Li2MnBr2Cl2 in Pmm2, 2/2 superlattice by r2SCAN meta-GGA => volume 21.8 Å³ per atom
phenacite (Be2SiO4) by B3LYP => volume 8.9 Å³ per atom [experiment: volume = 8.82 Å³/atom (diffraction)]
hcp Mg, +2% biaxial strain parallel to (0001) by TPSS (remark: doubtful: the k-mesh, or the interpolation on it, may be too coarse) => volume 23.4 Å³ per atom [experiment: unstrained Mg (P63/mmc): volume = 23.79 Å³/atom (diffraction)]
SrZn15SnGe15Sb32 in P-4 by HSEsol => volume 28.8 Å³ per atom